{"compound": "AlVO4", "space_group": "Cmcm", "method": "PBEsol", "remark": "without LO-TO splitting", "ω_max(Γ) [cm-1]": 950}
{"compound": "HfTiO4 (hafnium titanate)", "space_group": "P-421m, #113", "method": "PBEsol", "remark": "without LO-TO splitting", "ω_max(Γ) [cm-1]": 801}
{"compound": "InAlN2", "space_group": "R-3m, #166", "system": "at 12 GPa", "method": "r2SCAN", "remark": "without LO-TO splitting", "ω_max(Γ) [cm-1]": 680}
{"compound": "LaZrNi2Ge2", "space_group": "P-3m1, #164", "method": "PET-OMat-S (machine-learned potential)", "remark": "without LO-TO splitting", "ω_max(Γ) [cm-1]": 229}
{"compound": "SbO2IF8", "space_group": "P21/c, #14", "system": "at 8 GPa", "method": "HSE06+D3(BJ)", "remark": "without LO-TO splitting", "ω_max(Γ) [cm-1]": 914}
{"compound": "Mg2Cu3P", "space_group": "R-3m, #166", "system": "on the lattice of Mg2Cu3As", "method": "HSE06", "remark": "without LO-TO splitting", "ω_max(Γ) [cm-1]": 266}
{"compound": "cubic potassium tantalate", "method": "RPBE", "remark": "without LO-TO splitting", "ω_max(Γ) [cm-1]": 481, "experiment": "highest zone-centre phonon = 543 cm⁻¹ (powder, 300 K, infrared reflectivity)"}
{"compound": "Na2PdSe2", "space_group": "Cmc21, #36", "method": "r2SCAN", "remark": "without LO-TO splitting", "ω_max(Γ) [cm-1]": 237}
{"compound": "SnSi3", "space_group": "P-6m2", "method": "PET-OMAD-S (machine-learned potential)", "remark": "without LO-TO splitting", "ω_max(Γ) [cm-1]": 450}
{"compound": "PbF2", "space_group": "Fm-3m", "method": "r2SCAN", "remark": "without LO-TO splitting", "ω_max(Γ) [cm-1]": 250, "experiment": "highest zone-centre phonon = 257 cm⁻¹ (300 K, Raman scattering)"}
{"compound": "In3AsS3", "space_group": "Cm", "method": "MACE-MPA-0+D3(BJ) (machine-learned potential)", "remark": "without LO-TO splitting", "ω_max(Γ) [cm-1]": 332}
{"compound": "BaSrCaWO6", "space_group": "Cm, #8", "method": "r2SCAN", "remark": "has imaginary modes; without LO-TO splitting", "ω_max(Γ) [cm-1]": 824}
{"compound": "Tl2CdSnTe4", "space_group": "I-42m, #121", "method": "PET-OMat-S (machine-learned potential)", "remark": "without LO-TO splitting", "ω_max(Γ) [cm-1]": 171}
{"compound": "Rb3AlH6", "space_group": "Fm-3m, #225", "method": "PBEsol", "remark": "without LO-TO splitting", "ω_max(Γ) [cm-1]": 1551}
{"compound": "Cs2CuPbF6", "space_group": "Fm-3m, #225", "method": "PBEsol", "remark": "without LO-TO splitting", "ω_max(Γ) [cm-1]": 400}
{"compound": "Li6CuB4O10", "space_group": "P-1", "method": "r2SCAN", "remark": "without LO-TO splitting", "ω_max(Γ) [cm-1]": 1518}
{"compound": "CsAg4Cl7", "space_group": "Immm", "method": "r2SCAN+rVV10", "remark": "without LO-TO splitting", "ω_max(Γ) [cm-1]": 293}
{"compound": "CuAl4", "space_group": "R-3m", "method": "SevenNet-l3i5 (machine-learned potential)", "remark": "without LO-TO splitting", "ω_max(Γ) [cm-1]": 314}
{"compound": "KRhSe2", "space_group": "P-3m1, #164", "method": "r2SCAN", "remark": "without LO-TO splitting", "ω_max(Γ) [cm-1]": 231}
{"compound": "Y3PbB", "space_group": "Pm-3m, #221", "method": "PET-OMat-S (machine-learned potential)", "remark": "without LO-TO splitting", "ω_max(Γ) [cm-1]": 394}
{"compound": "K2UF6 (potassium hexafluorouranate(IV))", "space_group": "P-62m, #189", "method": "r2SCAN+U", "remark": "without LO-TO splitting", "ω_max(Γ) [cm-1]": 456}
{"compound": "CaHf(AsO4)2", "space_group": "C2/m, #12", "method": "r2SCAN", "remark": "has imaginary modes; without LO-TO splitting", "ω_max(Γ) [cm-1]": 953}
{"compound": "ScOF (scandium oxyfluoride)", "space_group": "P21/c, #14", "method": "r2SCAN", "remark": "without LO-TO splitting", "ω_max(Γ) [cm-1]": 759}
{"compound": "Ba3Cu2Al2F16", "space_group": "P21", "method": "r2SCAN", "remark": "without LO-TO splitting", "ω_max(Γ) [cm-1]": 705}